DFT results

| Crystal | Symmetry | System | Theory | Result | experiment |
|---|---|---|---|---|---|
| Cr2GeN | Cmcm | (110) facet | r2SCAN | γ_surf 1.0 J/m^2 | - |
| Ca2CdI6 | P-31m | neutral Ca vacancy, cell size N_atoms = 27 | r2SCAN+D3(BJ)-ATM | total magnetization of the cell 2 μ_B; maximum local spin moment 0.381 μ_B | - |
| GaAlPAs | Pmm2 | - | SCAN | V/N 22 Å³ per atom | - |
| SrSn2Cl6·5H2O | C2/c | F on O's site, site 4e at 0 0.22 0.25 | HSE06 | charge-state transition level (+1/-1) referenced to the VBM 2.32 eV; charge-state transition level (+1/-1) under the CBM 2.51 eV | - |
| NbFe2B | Cmcm | - | r2SCAN with spin–orbit coupling | niobium orbital moment m_orb for S ∥ a -0.005 μ_B; local orbital moment on Nb for spin quantisation along the c axis 0.000 μ_B | - |
| Sc6Al2CO | Fm-3m | - | r2SCAN | interband imaginary permittivity ε″ at 3 eV 14; interband imaginary permittivity ε″ at 5 eV 5.3 | - |
| orthorhombic tridymite (SiO2) | C222_1 | - | rev-vdW-DF2 | V/N 14 Å³ per atom | volume = 15.08 Å³/atom (diffraction) |
| Ti6InBi | Pm-3 | - | N12 | V/N 18 Å³ per atom | - |
| MgAg8Sn2 | C2/m | - | r2SCAN | absorption cross section per unit volume of a small sphere in water from 400 to 700 nm 14 μm²/μm³; absorption cross section per unit volume of a small sphere in water from 700 to 1350 nm 2.9 μm²/μm³ | - |
| In3PAs2 | Pmm2 | - | r2SCAN | orientationally averaged effective hole mass (harmonic average) 0.076 m0 | - |
| ordered Sn0.5Ge0.5O2 | Cmmm | -1.5% biaxial strain parallel to (001) | PET-OMat-S+D3(BJ) (machine-learned potential) | V/N 11 Å³ per atom | - |
| Ga2AlInAs3Sb | Cm | +2% biaxial strain parallel to (100) | PBEsol | wavenumber of the lowest-lying optical phonon at the Brillouin zone centre (negative if imaginary) 61.83 cm^-1 | - |